{"formula": "NaCdPSe4", "sg": "I-4", "xc": "MACE-MPA-0 (machine-learned potential)", "remark": "doubtful: it relaxed to a cell whose proportions differ from the given one's by over 8%", "frequency of the lowest Γ-point optical mode (negative values denote imaginary frequencies) [cm⁻¹]": 27.18}
{"formula": "TiV5 (1 -1 1)", "sg": "P-1", "xc": "PBEsol", "work function φ [eV]": 4.8}
{"formula": "GdNiAl4", "sg": "Cmcm", "xc": "r2SCAN", "density ρ [g/cm^3]": 5.22, "energy above the convex hull of competing phases [meV per atom]": -1, "cohesive energy [eV/atom]": 4.41, "density of states at the Fermi level [per eV per atom]": 0.32}
{"formula": "HgZnS2", "sg": "Cm", "xc": "r2SCAN", "effective mass mn* for electrons 25° away from the c axis [mₑ]": 0.12, "effective electron mass in the b direction [mₑ]": 0.12, "mn* at 25° to the bc-plane normal [mₑ]": 0.13}
{"formula": "SrAl4", "sg": "I4/mmm", "xc": "r2SCAN", "ε2 at 3 eV excluding the intraband (Drude) term": 23, "ε2 at 5 eV excluding the intraband (Drude) term": 3.7}
{"formula": "C14H10BrNO2", "sg": "Cc", "xc": "r2SCAN+rVV10", "E_hull [meV per atom]": 256, "cohesive energy [eV/atom]": 5.24, "density ρ [g/cm^3]": 1.69}
{"formula": "Mg2Zn2SnSiO8", "sg": "C2/m", "xc": "r2SCAN", "frequency of the lowest Γ-point optical mode (negative values denote imaginary frequencies) [cm⁻¹]": 145.0}
{"formula": "Na2PdF3Cl", "sg": "Amm2", "xc": "PBEsol+DMFT", "max. long-lived d moment (PM state) [μB]": 0.023, "largest instantaneous d-electron local moment [μB]": 0.775}
{"formula": "BaMg5Bi4", "sg": "P-3m1", "xc": "r2SCAN+rVV10", "rms vibrational amplitude of barium along a single axis at T = 0 K [Å]": 0.041, "rms vibrational amplitude of magnesium along a single axis at T = 0 K [Å]": 0.067, "rms vibrational amplitude of bismuth along a single axis at T = 0 K [Å]": 0.038}
{"formula": "TlMn(CO3)2", "sg": "P-1", "xc": "r2SCAN+U", "E_hull [meV per atom]": 0.0, "density ρ [g/cm^3]": 4.84, "SOC-corrected formation energy [eV/atom]": -1.564}
{"formula": "Nb2WTe4Se2", "sg": "R3m", "xc": "HSE06", "maximum absolute local magnetic moment on Nb (atomic-sphere integration) [μB]": 0.64}
{"formula": "Hf3ZrS8", "sg": "C2/m", "xc": "PBEsol", "remark": "doubtful: this method may have relaxed the cell to another structure than the given one", "calculated minimum vertical band gap [eV]": 0.276}
{"formula": "YRhCd2", "sg": "Cmcm", "xc": "r2SCAN", "average volume per atom [Å3/atom]": 21}
{"formula": "Y2Ni2In", "sg": "P4/mbm", "xc": "r2SCAN", "K0 [GPa]": 87}
{"formula": "Bi2TiO5", "sg": "Pnma", "xc": "r2SCAN", "ΔEf [eV/atom]": -2.0}
{"formula": "SrPd4O8", "sg": "R-3m", "xc": "r2SCAN", "maximum sphere-projected spin moment [μB]": 1.27}
{"formula": "CoAl(110)/AlF3(10−10)", "xc": "r2SCAN+rVV10 with HSE06 band edges", "n-type Schottky barrier height [eV]": 2.63}
{"formula": "SrSnO3", "sg": "R-3", "xc": "r2SCAN", "conduction-band effective mass [mₑ]": 0.38}
{"formula": "Sb2TeS5", "sg": "Cmcm", "xc": "r2SCAN + spin-orbit coupling", "remark": "The undoped crystal's own electrons and holes change the coefficient by 10 μV/K or more up to 10¹⁹ per cm³ at 600 K and up to 10²⁰ at 900 K, and the second set's often at heavier doping and lower temperature too. Those values, of which some even have their sign reversed, hang on the gap, and on giving electrons and holes the same relaxation time. r2SCAN usually makes a gap too narrow", "equilibrium electron-hole pair density of the undoped crystal at 300 K [cm^-3]": 8.6e+15, "equilibrium electron-hole pair density of the undoped crystal at 600 K [cm^-3]": 1.7e+18, "equilibrium electron-hole pair density of the undoped crystal at 900 K [cm^-3]": 1.3e+19}
{"formula": "Fe8CO10F8", "sg": "P4/m", "xc": "a learned potential, on a structure that the potential relaxed and DFT didn't", "mean atomic volume of the structure optimised with a machine-learned potential and not with DFT [Å3/atom]": 11.76, "energy of formation ΔEf from a machine-learned interatomic potential at the geometry optimized with that potential rather than DFT [eV/atom]": -2.025, "MLP-predicted formation energy with respect to competing phases for a structure relaxed by the MLP only, without DFT [meV per atom]": 38}
{"formula": "BaIn2Sn2", "sg": "I4/mmm", "xc": "r2SCAN", "average QTAIM atomic volume of Ba [Å3]": 31.5, "average QTAIM atomic volume of In [Å3]": 28.9, "average QTAIM atomic volume of Sn [Å3]": 35.5}
{"formula": "Co3Ir", "sg": "P3m1", "xc": "r2SCAN", "net spin moment [μB per atom]": 1.5}
{"formula": "TiNbN2", "sg": "P4/mmm", "xc": "r2SCAN", "Ti 3d projected DOS at the Fermi level (states/eV per Ti atom)": 0.79, "Nb 4d projected DOS at the Fermi level (states/eV per Nb atom)": 0.65, "N 2p projected DOS at the Fermi level (states/eV per N atom)": 0.13}
{"formula": "IrSbTe", "sg": "P213", "case": "As-on-Te substitution, Δμ at the growth limit of lowest defect ΔHf", "xc": "r2SCAN with HSE06 band edges", "defect formation enthalpy with the Fermi energy at midgap [eV]": 0.58}
{"formula": "Zr2NiAs", "sg": "P21/m", "xc": "r2SCAN", "electron-phonon resistivity at 300 K [μΩ-cm]": 50}
{"formula": "Ca2VO3", "sg": "Immm", "xc": "r2SCAN+U", "E_hull [meV per atom]": 42, "density ρ [g/cm^3]": 4.01}
{"formula": "ScPTe", "sg": "Pmm2", "xc": "r2SCAN+rVV10", "ε2 at 0.5 eV excluding the intraband (Drude) term": 9.2, "ε2 at 0.75 eV excluding the intraband (Drude) term": 10, "ε2 at 1 eV excluding the intraband (Drude) term": 7.4, "ε2 at 1.25 eV excluding the intraband (Drude) term": 8.1, "ε2 at 1.5 eV excluding the intraband (Drude) term": 8.8, "ε2 at 2 eV excluding the intraband (Drude) term": 12}
{"formula": "MgSnF6", "sg": "Fm-3m", "xc": "HSE06", "calculated Eg [eV]": 7.6}
{"formula": "Hf2WB6", "sg": "P6/mmm", "xc": "r2SCAN", "total DOS at the Fermi energy calculated with SOC [per eV per atom]": 0.26, "atomization energy per atom with SOC [eV/atom]": 7.03}
{"formula": "tetragonal Pd4Se(100) grown on α-Pt2Si(112)", "xc": "r2SCAN+rVV10", "shortest distance across the interface [Å]": 2.25}
{"formula": "LaCuO3", "sg": "R-3c", "expt.": "volume = 11.54 Å³/atom (diffraction)", "xc": "AM05", "average volume per atom [Å3/atom]": 11}
{"formula": "Sr2Sc4As3O2", "sg": "I4/mmm", "xc": "r2SCAN", "Sr 4d projected DOS at the Fermi level (states/eV per Sr atom)": 0.36, "Sc 3d projected DOS at the Fermi level (states/eV per Sc atom)": 0.77, "As 4s projected DOS at the Fermi level (states/eV per As atom)": 0.003, "As 4p projected DOS at the Fermi level (states/eV per As atom)": 0.048, "O 2p projected DOS at the Fermi level (states/eV per O atom)": 0.045}